DFT results

Q: What does rev-vdW-DF2 give for Dy(OH)2Cl in P21/m?
A: The volume is 11.7 Å³ per atom.
As measured, it has a volume of 11.88 Å³/atom (140 K, diffraction).

Task: estimate the DFT (r2SCAN) result for Na2Pd(CN)4 in P-1.
Answer: theoretical least direct gap 3.53 eV

Q: What does r2SCAN+U fit to orders, Monte Carlo give for brownmillerite La2Co2O5 (transition: Néel)?
A: The Néel temperature by the fit to orders is 173 K.

Q: What does r2SCAN+rVV10 give for NbVO2Br4 in C2?
A: The volume is 22.4 Å³ per atom.